Calculated properties

| Crystal | Space group | System | Theory | Remark | Calculated band gap [eV] | experiment |
|---|---|---|---|---|---|---|
| monoclinic Ge$_{5}$SiN$_{8}$ | Pm | +0.5% uniaxial strain along [010] | HSE06@PBE | - | 4.0 | - |
| zinc-blende ZnO | - | -2% uniaxial strain along [001] | PBE0@PBE | - | 3.1 | unstrained ZnO (zinc blende, F-43m): band gap = 3.27 eV |
| monoclinic CoBC$_{4}$N$_{4}$ | C2/c | - | DD-r2SCANH | - | 0.9 | - |
| SrNiGe2As | I4mm | - | r2SCAN | - | 0.0 | - |
| hexagonal BaCd$_{2}$As$_{2}$ | P6$_{3}$/mmc | - | r2SCAN+rVV10 | - | 0.3 | BaCd2As2 (CaAl2Si2-type trigonal, P-3m1): band gap = 0.4 eV (ceramic, four-probe electrical resistivity versus temperature) |
| RhNiAl2 | P4/mmm | +1.2% uniaxial strain along [001] | PW91 | - | 0.0 | - |
| orthorhombic TbAgSe$_{2}$ | P2$_{1}$2$_{1}$2$_{1}$ | - | DD-r2SCANH | 4f levels left out | 2.2 | - |
| CaGa2 | P63/mmc | -1% biaxial strain in the (0001) plane | optB88-vdW | - | 0.0 | - |
| rhombohedral GaAlN$_{2}$ | R$\bar{3}$m | - | PBE+D3 | - | 2.3 | - |
| Li6YBi3 | P-3m1 | - | r2SCAN | - | 0.3 | - |
| rhombohedral LiBeP | R$\bar{3}$m | - | GW (G₀W₀@r2SCAN) | - | 2.1 | - |
| rhombohedral Mg$_{2}$ZrSiO$_{6}$ | R3 | - | HSE06 | - | 6.4 | - |
| orthorhombic TaI$_{2}$Br$_{2}$ | Immm | - | G0W0 with spin-orbit coupling | - | 2.0 | - |
| trigonal Fe$_{2}$Ir | P$\bar{3}$m1 | - | r2SCAN | - | 0.0 | - |
| SrPt3P | I4mm | - | PBEsol | - | 0.0 | SrPt3P (P4/nmm): band gap = 0 eV (a metal, no gap) |
| BaPt2Al2 | P4/nmm | - | PBEsol | - | 0.0 | - |
| monoclinic LiCuO$_{2}$ | C2/m | - | GW (G₀W₀@PBE) | - | 1.7 | - |
| trigonal CaMg$_{2}$As$_{2}$ | P$\bar{3}$m1 | at 1 GPa | PBEsol | - | 1.1 | - |
| KH2Cl3 | Imm2 | start: r²SCAN | GW (G₀W₀@r2SCAN) | - | 8.9 | - |
| trigonal Al$_{3}$N$_{2}$P | P3m1 | - | r2SCAN+D3(BJ) | - | 0.0 | - |
| Ge3F8 | C2/m | - | DD-r2SCANH with spin-orbit coupling | - | 8.1 | - |
| cubic RhAsO | P2$_{1}$3 | - | HSE06 | - | 2.4 | - |
| Mn3Mo3O8 | R3m | - | r2SCAN | - | 0.5 | - |
| UBe16C9 | R-3m | - | r2SCAN | - | 0.0 | - |